First-principles data

## Ag₈Cd₄GeSi₃S₁₆ (No. 119)
r2SCANh results
volume: 22 Å³/atom

## bonattite (CuSO₄·3H₂O)
r2SCAN+U+rVV10 results
volume: 9 Å³/atom
observed: volume = 8.83 Å³/atom (100 K, diffraction)